| Compound | Symmetry | System | Functional | Remark | Result | observed |
|---|---|---|---|---|---|---|
| neodymium magnesium titanate | P2₁/c | - | r2SCAN | without LO-TO splitting | highest optical phonon frequency at Γ 706 cm⁻¹ | - |
| Zr₈Cu | I4/mmm | - | r2SCAN | - | electric field gradient Vzz at Cu -0.10 ×10²¹ V/m²; Cu quadrupolar asymmetry parameter ηQ 0.00; absolute value of eQV_zz/h at the copper nucleus 0.550 MHz; highest Cu NQR frequency 0.275 MHz | - |
| MgCd₃Te₄ | P4̄3m | - | r2SCAN+rVV10 | - | bandgap pressure coefficient αP 86.2 meV/GPa; calculated band gap volume deformation potential -3.59 eV; calculated direct band gap deformation potential ∂Eg,dir/∂ln V -3.59 eV; bulk modulus −V(∂P/∂V) 41.7 GPa | - |
| Cu2HgGeTe3S | Cm | (100) surface | r2SCAN+rVV10 | - | surface energy σ 0.48 J m⁻² | - |
| K₃Tl₃CrBr₈ | C2/m | - | r2SCAN+U+rVV10 | - | electron effective mass 4.10 m₀ | - |
| K4BeP2 | R-3m | interstitial H, in the growth that favours it most | r2SCAN+rVV10 with HSE06 band edges | further charges may be stable | E_f(q = +1, EF = E_VBM) 0.09 eV; E_f(q = -1, EF = E_VBM) 2.24 eV | - |
| anti-K2NiF4-type Ba₄Sb₂O | - | - | r2SCAN | - | r²SCAN bandgap excluding SOC 0.94 eV | - |
| MgZr(BO₃)₂ | R3̄ | - | r2SCAN | - | crystallographic density Dx 3.91 g/cm3; decomposition energy (negative if stable) 16 meV/atom; cohesive energy 6.72 eV atom⁻¹ | - |
| BaIrAlO6 | P312 | - | SevenNet-l3i5 (machine-learned potential) | - | mean atomic volume 14.7 Å³ per atom | - |
| MgPSe3 on InSe | - | - | r2SCAN+rVV10 with HSE06 band edges | - | conduction band offset of the top layer with respect to the bottom layer 0.508 eV | - |
| CsGdW2O8 | P-3m1 | - | r2SCAN shifted to the HSE06 gap | - | no(589 nm) 1.73; index of refraction along c at a wavelength of 589 nm 1.76 | - |
| Y₂NiRh₃ | R3̄m | - | r2SCAN | - | electric field gradient Vzz at Rh -7.26 ×10²¹ V/m²; Rh quadrupolar asymmetry parameter ηQ 0.54 | - |
| Ba₂DyBiO₆ | Fm3̄m | electrons as charge carriers | HSE06 | - | thermopower S with 1e+18 carriers/cm³ at 600 K -563 μV K⁻¹; thermopower S with 1e+19 carriers/cm³ at 600 K -369 μV K⁻¹; thermopower S with 1e+20 carriers/cm³ at 600 K -196 μV K⁻¹; thermopower S with 1e+21 carriers/cm³ at 600 K -66 μV K⁻¹ | - |
| CdSiSbAs | I212121 | - | HSE06 | - | bulk modulus K 59 GPa | - |
| BaAu2GeSe2S2 | C2 | - | r2SCAN+rVV10 | - | electric field gradient Vzz at Ba -7.09 ×10²¹ V/m²; Ba quadrupolar asymmetry parameter ηQ 0.74; absolute value of eQV_zz/h at the barium nucleus 40.4 MHz; highest Ba NQR frequency 22.0 MHz; electric field gradient Vzz at Ge -1.18 ×10²¹ V/m² | - |
| Ca₂MnTa₂O₈ | C2/c | - | r2SCAN+U | - | occupation n_3d per Mn atom 5.1; manganese 3d band centre (filled states only, valence band top at zero) -2.27 eV; occupation n_5d per Ta atom 2.4; tantalum 5d band centre (filled states only, valence band top at zero) -4.58 eV; occupation n_2p per O atom 5.1; oxygen 2p band centre (filled states only, valence band top at zero) -3.25 eV | - |
| MoSi | P4/nmm | - | r2SCAN | - | modulus of rigidity 158 GPa; elastic modulus (E) 387 GPa; Poisson coefficient 0.22; crystallographic density Dx 7.40 g/cm3; bulk modulus −V(∂P/∂V) 233 GPa; universal anisotropy factor AU 0.48 | - |
| AgCu₂ | P6₃/mmc | - | vdW-DF3-opt2 | - | density of states N(E) averaged over approximately EF ± 0.2 eV 0.293 states/eV per atom | - |
| 4H-SiC(0001) with a Pb overlayer | - | - | r2SCAN | - | interfacial energy γ 1.95 J m⁻² | - |
| MgV2Rh3 | P4/mmm | - | optB88-vdW | doubtful: it includes the strain energy of another functional's geometry | formation energy from the elements -0.43 eV atom⁻¹ | - |
| a-HfO₂-Sc₂O₃ (molar ratio 71:29) | - | - | r2SCAN+rVV10 | a learned potential made the glass | harmonic lattice specific heat CV at 100 K 0.138 J/g·K; harmonic lattice specific heat CV at 150 K 0.216 J/g·K; harmonic lattice specific heat CV at 200 K 0.278 J/g·K; harmonic lattice specific heat CV at 250 K 0.324 J/g·K; harmonic lattice specific heat CV at 300 K 0.357 J/g·K; harmonic lattice specific heat CV at 400 K 0.398 J/g·K | - |
| MnPtCoGe | F4̄3m | - | MACE-MPA-0 (machine-learned potential) | - | formation energy from the elements -0.22 eV atom⁻¹ | - |
| Cd₃BeSeTe₃ | R3m | - | PBEsol | - | mean atomic volume 29.5 Å³ per atom | - |
| TbIrGe | Pnma | - | r2SCAN | - | electric field gradient Vzz at Ge 4.22 ×10²¹ V/m²; Ge quadrupolar asymmetry parameter ηQ 0.38; absolute value of eQV_zz/h at the germanium nucleus 20.0 MHz; highest Ge NQR frequency 3.30 MHz | - |
| bct indium | - | - | r2SCAN | - | mean atomic volume 26.3 Å³ per atom | volume 26.02 Å³/atom (diffraction) |
| Zn₂HgSe₂Te | Cm | - | Stillinger-Weber (force field) | - | bulk modulus K 64 GPa | - |
| Zn₂GaSbN₄ | P3̄m1 | - | HSE06 | - | calculated bandgap 1.12 eV | - |
| NiU₂O₆ | P321 | at 300 K | r2SCAN+U | - | median phonon MFP for thermal transport 60 nm; median group velocity of heat-carrying phonons 2.3 km/s; median heat-carrier lifetime 23 ps | - |
| Ca5VO6 | C2/m | at 300 K | r2SCAN+U | - | κ_lat (a axis) 18 W m⁻¹ K⁻¹; b-direction phonon thermal conductivity kph 18 W m⁻¹ K⁻¹; κph ∥ c 19 W m⁻¹ K⁻¹ | - |
| CuPtPSe2 | Cmc21 | - | r2SCAN | - | second-order elastic constant C11 180 GPa; second-order elastic constant C12 98.3 GPa; second-order elastic constant C13 61.7 GPa; second-order elastic constant C22 174 GPa; second-order elastic constant C23 61.8 GPa; second-order elastic constant C33 232 GPa | - |
| AgCu₂AsTe₄ | I4̄2m | -1.6% biaxial strain in the (001) plane | r2SCAN | - | lowest zone-center optical phonon frequency (negative if imaginary) 37.50 cm⁻¹ | - |
| pyrochlore Y₂V₂O₇ | - | - | r2SCAN+U | - | Curie point Tc 59 K; TMF 85 K; Curie–Weiss θ 85 K; spin wave (SW) bandwidth WSW 58 meV; spin-wave stiffness 105 meV Å²; exchange stiffness A 0.68 pJ/m | Curie temperature 68 K (on a bulk sample) |